With DFT-PBEsol, we obtain for Mg2NiAg in Fm-3m a calculated bandgap of 0.00 eV.
Calculations on InNp2Cl8 in C2/m with hybrid DFT (HSE06) yield a calculated bandgap of 0.17 eV.
Calculations on CaAu5Al in I-4m2 with DFT (r2SCAN) yield a calculated bandgap of 0.00 eV.
Calculations on cubic Fe4 Hf1 Sb1 in F$\bar{4}$3m, cubic with DFT (r2SCAN) yield a calculated bandgap of 0.00 eV.
With hybrid DFT (HSE06), we obtain for Ga2AlP3 in I-4m2 a calculated bandgap of 2.29 eV.
With DFT (r2SCAN), we obtain for hexagonal Sc5 Si3 in P6$_3$/mcm, hexagonal a calculated bandgap of 0.00 eV. Experiment gives it a band gap of 0 eV (metallic, no gap).
Calculations on trigonal Al3 Cu5 Pt4 in P3m1, trigonal (on the lattice of Ag4Cu5Al3) with hybrid DFT (HSE06) yield a calculated bandgap of 0.00 eV.
Calculations on MgTi2O2(PO4)2 in P21/c with hybrid DFT (HSE06) yield a calculated bandgap of 5.17 eV. As measured, MgTi2O2(PO4)2 (P21/c) has a band gap of 3.37 eV (powder, diffuse reflectance).
With DD-r²SCANH with spin-orbit coupling, we obtain for Sr3W2O9 in C2/c a calculated bandgap of 5.31 eV.
Calculations on a monoclinic Br6 K2 Os1(110) slab in C2/m, monoclinic (11.7 Å film) with hybrid DFT (HSE06) yield a calculated bandgap of 1.40 eV.
With DD-r²SCANH, we obtain for tetragonal As2 Cd1 in I4$_1$22, tetragonal (-3% biaxial strain in the (110) plane) a calculated bandgap of 1.09 eV. Measurements on unstrained As2 Cd1 (tetragonal, I4122) find a band gap of 1.0 eV.
With DFT (r2SCAN), we obtain for orthorhombic Nb2 Ni1 in Fmmm, orthorhombic a calculated bandgap of 0.00 eV.
With rev-vdW-DF2, we obtain for rhombohedral Hg1 S1 Te4 Zn4 in R3m, rhombohedral a calculated bandgap of 0.00 eV.
With hybrid DFT (HSE06), we obtain for tetragonal F6 Li2 Sn1 in P4$_2$/mnm, tetragonal a calculated bandgap of 7.72 eV.
Calculations on Ti5Co3 in P63/mcm with DFT (r2SCAN) yield a calculated bandgap of 0.00 eV.
Calculations on orthorhombic Ni3 Rh3 Sc2 in Pmmm, orthorhombic with DFT (r2SCAN) yield a calculated bandgap of 0.00 eV.